DFT results

Q: What does PET-OMat-S (machine-learned potential) give for the tin lead silicide Sn3Pb3Si2 [P3m1] (remark: without LO-TO splitting)?
A: The highest zone-center phonon is 389 cm⁻¹.

Task: estimate the DFT (PBEsol) result for In2Sc3N5 [R3m] (remark: without LO-TO splitting).
Answer: highest zone-center phonon 670 cm⁻¹

Task: estimate the BEEF-vdW result for GaBr2I [P-1] (pressurized to 6 GPa) (remark: without LO-TO splitting).
Answer: highest zone-center phonon 310 cm⁻¹

Q: What does SevenNet-0 (machine-learned potential) give for c-BP (shear strain of +1.5% between the [110] and [001] directions) (remark: without LO-TO splitting)?
A: The highest zone-center phonon is 579 cm⁻¹.
In experiments on unstrained BP (zinc blende, F-43m), the highest zone-centre phonon is 794 cm⁻¹ (300 K, Raman scattering).

Q: What does DFT (r2SCAN) give for ScGaMoO6 [P42nm] (remark: without LO-TO splitting)?
A: The highest zone-center phonon is 838 cm⁻¹.

Task: estimate the rVV10 result for GeGa2Te4 [R-3m] (remark: without LO-TO splitting).
Answer: highest zone-center phonon 167 cm⁻¹

Task: estimate the DFT (PBEsol) result for Cu2ZnSnS4 [P-42m] (remark: without LO-TO splitting).
Answer: highest zone-center phonon 320 cm⁻¹
Experiment gives Cu2ZnSnS4 (I-4) a highest zone-centre phonon of 352 cm⁻¹ (single crystal, polarised Raman scattering).

Task: estimate the hybrid DFT (HSE06) result for the lutetium gallium aluminum oxide LuGa2AlO6 [R-3] (remark: without LO-TO splitting).
Answer: highest zone-center phonon 702 cm⁻¹

Q: What does hybrid DFT (HSE06) give for ordered Ta0.5Nb0.5Zn3 [P4/mmm] (remark: without LO-TO splitting)?
A: The highest zone-center phonon is 243 cm⁻¹.

Q: What does EAM (force field) give for Fe3Pd3Pt2 [Pmmm] (remark: without LO-TO splitting)?
A: The highest zone-center phonon is 244 cm⁻¹.

Q: What does r2SCAN+U give for Tl2VF4 [I4/mmm] (remark: has imaginary modes; without LO-TO splitting)?
A: The highest zone-center phonon is 470 cm⁻¹.

Q: What does hybrid DFT (HSE06) give for Y5Ge [C2/m] (remark: without LO-TO splitting)?
A: The highest zone-center phonon is 220 cm⁻¹.

Q: What does r2SCAN+rVV10 give for Ba3SeS2 [Immm] (remark: without LO-TO splitting)?
A: The highest zone-center phonon is 199 cm⁻¹.

Task: estimate the DFT (r2SCAN) result for the silver manganese selenide Ag4MnSe4 [I-42m] (remark: has imaginary modes; without LO-TO splitting).
Answer: highest zone-center phonon 286 cm⁻¹

Q: What does DFT (r2SCAN) give for La3SbO7 [Cmcm] (remark: without LO-TO splitting)?
A: The highest zone-center phonon is 725 cm⁻¹.

Q: What does HSE06+D3(BJ) give for C4H6S [C2/c] (remark: without LO-TO splitting)?
A: The highest zone-center phonon is 3168 cm⁻¹.

Q: What does vdW-DF-cx give for perovskite NdGaO3 (remark: without LO-TO splitting)?
A: The highest zone-center phonon is 670 cm⁻¹.

Q: What does DFT (r2SCAN) give for the europium osmium phosphide EuOs2P2 [I4/mmm] (remark: without LO-TO splitting)?
A: The highest zone-center phonon is 410 cm⁻¹.

Task: estimate the r2SCAN+rVV10 result for CdIn3AsTe4 [P1] (remark: without LO-TO splitting).
Answer: highest zone-center phonon 218 cm⁻¹

Q: What does DFT-LDA give for PtF2Br2 [Cmmm] (remark: without LO-TO splitting)?
A: The highest zone-center phonon is 551 cm⁻¹.

Task: estimate the DFT (PBEsol) result for intermetallic Hf4VGa3 [I4/mcm] (remark: without LO-TO splitting).
Answer: highest zone-center phonon 254 cm⁻¹

Task: estimate the DFT-LDA result for intermetallic IrAg7 [Fm-3m] (biaxially strained by +3% in the (001) plane) (remark: without LO-TO splitting).
Answer: highest zone-center phonon 221 cm⁻¹

Task: estimate the hybrid DFT (HSE06) result for the cadmium lanthanum sulfide Cd2LaS3 [P-3m1] (remark: without LO-TO splitting).
Answer: highest zone-center phonon 264 cm⁻¹

Task: estimate the DFT (PBEsol) result for intermetallic Ta2Tl [I4/mmm] (remark: without LO-TO splitting).
Answer: highest zone-center phonon 155 cm⁻¹

Task: estimate the DFT (PBEsol) result for intermetallic MoPt4 [I4/m] (biaxially strained by -0.5% in the (001) plane) (remark: without LO-TO splitting).
Answer: highest zone-center phonon 181 cm⁻¹

Q: What does PET-OMat-S (machine-learned potential) give for MgZn3Se2Te2 [Pm] (lattice fixed to that of CdZn3Se2Te2) (remark: without LO-TO splitting)?
A: The highest zone-center phonon is 257 cm⁻¹.

Q: What does DFT (r2SCAN) give for the barium calcium magnesium silicide BaCaMg2Si2 [P-3m1] (remark: without LO-TO splitting)?
A: The highest zone-center phonon is 316 cm⁻¹.

Q: What does DFT (r2SCAN) give for La3Mo4O16F [P-1] (remark: without LO-TO splitting)?
A: The highest zone-center phonon is 977 cm⁻¹.

Q: What does DFT (PBEsol) give for Li2CaPbBr6 [R3] (remark: without LO-TO splitting)?
A: The highest zone-center phonon is 250 cm⁻¹.

Task: estimate the PET-OMAD-S (machine-learned potential) result for Al3InPAsSb2 [Amm2] (lattice fixed to that of Al3GaPAsSb2) (remark: without LO-TO splitting).
Answer: highest zone-center phonon 410 cm⁻¹

Q: What does DFT (r2SCAN) give for Lu2WO6 [P212121] (remark: without LO-TO splitting)?
A: The highest zone-center phonon is 847 cm⁻¹.

Q: What does DFT-LDA give for I-Cu2WS4 [I-42m] (remark: without LO-TO splitting)?
A: The highest zone-center phonon is 461 cm⁻¹.